Computed values

C54 titanium disilicide, -1.5% uniaxial strain along [010] by GGA-PBE → D(E) averaged from about 0.2 eV below to about 0.2 eV above E_F 0.370 states/eV per atom, strain energy per atom 3.317 meV per atom, uniaxial stress (+ tensile, − compressive) -4.946 GPa
α-chromium metal by GGA-PBE → D(E) averaged from about 0.2 eV below to about 0.2 eV above E_F 0.700 states/eV per atom, average band velocity magnitude at E_F 5.208 10⁵ m/s, G_H 124.8 GPa, Young's modulus E in the Hill approximation 322.7 GPa, stiffness matrix element C11 494.4 GPa, stiffness matrix element C12 141.7 GPa; vs experiment: shear modulus 115 GPa (293 K, isotropic aggregate), Young's modulus 289 GPa (293 K), C11 350 GPa (bcc, single crystal, 298 K), C12 67.8 GPa (bcc, single crystal, 298 K, adiabatic)
Pb2Si [No. 225] by GGA-PBE → D(E) averaged from about 0.2 eV below to about 0.2 eV above E_F 0.385 states/eV per atom, average band velocity magnitude at E_F 7.914 10⁵ m/s
θ-tantalum mononitride [No. 187] by GGA-PBEsol → D(E) averaged from about 0.2 eV below to about 0.2 eV above E_F 0.035 states/eV per atom, G_H 257.3 GPa, Young's modulus E in the Hill approximation 625.3 GPa, stiffness matrix element C11 675.6 GPa, stiffness matrix element C12 219.0 GPa, stiffness matrix element C13 161.7 GPa; vs experiment: TaN (hcp): Young's modulus 575.6 GPa
ordered Ta0.5Nb0.5C [No. 166] by r²SCAN → D(E) averaged from about 0.2 eV below to about 0.2 eV above E_F 0.324 states/eV per atom, average band velocity magnitude at E_F 7.495 10⁵ m/s
NbC [Pm-3m] by LDA → D(E) averaged from about 0.2 eV below to about 0.2 eV above E_F 1.010 states/eV per atom
MnFe2PdNi2 [No. 8], +2.4% biaxial strain in the (001) plane by LDA → D(E) averaged from about 0.2 eV below to about 0.2 eV above E_F 1.057 states/eV per atom, spin polarization near E_F 12.18 %, largest local magnetic moment (spin contribution) 2.942 μ_B
indium (In) [No. 139] by GGA-PBEsol → D(E) averaged from about 0.2 eV below to about 0.2 eV above E_F 0.451 states/eV per atom, average band velocity magnitude at E_F 15.25 10⁵ m/s, G_H 4.54 GPa, Young's modulus E in the Hill approximation 13.18 GPa, stiffness matrix element C11 49.43 GPa, stiffness matrix element C12 40.10 GPa; vs experiment: shear modulus 3.68 GPa (A6), Young's modulus 10.8 GPa (in tension), C11 45.2 GPa (tetragonal, single crystal), C12 39.5 GPa (single crystal, 293 K)
B2 ScAg by AM05 → D(E) averaged from about 0.2 eV below to about 0.2 eV above E_F 0.833 states/eV per atom, average band velocity magnitude at E_F 4.462 10⁵ m/s
Ru2Al3 [No. 139] by GGA-PBE (remark: doubtful) → D(E) averaged from about 0.2 eV below to about 0.2 eV above E_F 0.282 states/eV per atom
cubic titanium monocarbide by GGA-PBEsol → D(E) averaged from about 0.2 eV below to about 0.2 eV above E_F 0.150 states/eV per atom, average band velocity magnitude at E_F 5.629 10⁵ m/s, G_H 191.2 GPa, Young's modulus E in the Hill approximation 463.7 GPa, stiffness matrix element C11 559.4 GPa, stiffness matrix element C12 123.2 GPa; vs experiment: shear modulus 188 GPa (isotropic average), Young's modulus 450 GPa, C11 512 GPa (single crystal), C12 113 GPa
ZrTiNb2N4 [I-4m2] by revPBE → D(E) averaged from about 0.2 eV below to about 0.2 eV above E_F 0.458 states/eV per atom
LaZn5 [No. 191] by r²SCAN → D(E) averaged from about 0.2 eV below to about 0.2 eV above E_F 0.355 states/eV per atom
AuZn [Pm-3m], on the lattice of CuZn by GGA-PBEsol → D(E) averaged from about 0.2 eV below to about 0.2 eV above E_F 0.201 states/eV per atom, average band velocity magnitude at E_F 15.87 10⁵ m/s
Ta2HfC3 [No. 139], on the lattice of Ta2NbC3 by GGA-PBEsol → D(E) averaged from about 0.2 eV below to about 0.2 eV above E_F 0.275 states/eV per atom, Drude plasma energy ħω_p averaged over directions 6.902 eV, ω_p (basal plane) 6.790 eV, ħω_p,c 7.119 eV, direction-averaged ρλ 8.998 10⁻¹⁶ Ω m², basal-plane ρλ 9.195 10⁻¹⁶ Ω m²
AlB2-type ZrB2 [P6/mmm], -2.4% biaxial strain in the (11-20) plane by GGA-PBE → D(E) averaged from about 0.2 eV below to about 0.2 eV above E_F 0.101 states/eV per atom, strain energy per atom 23.97 meV per atom, average in-plane stress (tensile positive) -15.84 GPa